| crystal | symmetry | system | theory | remark | result | experiment |
|---|---|---|---|---|---|---|
| monoclinic HfRhCa2O6 | P2_1/c, monoclinic | - | r²SCAN | - | crystallographic density Dx 6.34 g/cc | - |
| CsSnIBr2 | P4/mmm | - | r2SCAN+rVV10 | - | iodine electric field gradient (Vzz) 34.7 ×10²¹ V/m²; ηQ(I) 0.00; magnitude of CQ(I) 576 MHz; highest NQR transition frequency for I 173 MHz; bromine electric field gradient (Vzz) 24.2 ×10²¹ V/m²; ηQ(Br) 0.04 | - |
| VPt | P4/mmm | - | r²SCAN | - | averaged V self-IFC 146 N/m; averaged Pt self-IFC 212 N/m | - |
| P | P-3m1 | - | r2SCAN+rVV10 | without LO-TO splitting | highest-frequency Γ mode without LO–TO splitting 545 1/cm | P (orthorhombic A17 black phosphorus, Cmce): highest zone-centre phonon 467 cm⁻¹ (Raman) |
| monoclinic Ga2InSb3 | Cc, monoclinic | gallium self-interstitial, in the growth that favours it most | r2SCAN+rVV10 with HSE06 band edges | further charges may be stable | formation energy with the Fermi level at midgap 1.62 eV | - |
| tetragonal ordered CdSn0.5Si0.5As2 | I-42m, tetragonal | +3.6% uniaxial strain along [100], other dimensions held | r²SCAN | - | softest optical mode frequency at q = 0 (negative if unstable) 50.71 1/cm | - |
| orthorhombic ZnLi2GeO4 | Pmn2_1, orthorhombic | - | r2SCAN shifted to the HSE06 gap | - | threshold energy for direct absorption of 1 per micrometer 5.06 eV; theoretical optical absorption onset relative to Eg 0.01 eV; threshold energy for direct absorption of 10 per micrometer 5.56 eV; α at 589 nm (direct transitions only) 0.00 per μm; limiting efficiency of a 0.5-micrometre-thick solar cell based on the direct absorption spectrum 0.0 % | - |
| alpha-CsCl | Pm-3m | (321) surface, ending in half a plane of CsCl over CsCl | r2SCAN+rVV10 | - | occupied surface-state energy relative to the VBM 0.16 eV; mean in-plane tensile surface stress 0.2 N/m | - |